Simulation summary

LaCrOsO6 (P-31c)
functional: r2SCAN+rVV10
atomic volume: 12.9 Å³ per atom

BN (F-43m)
functional: GGA-PBE
atomic volume: 6.0 Å³ per atom
observed: volume = 5.91 Å³/atom (diffraction)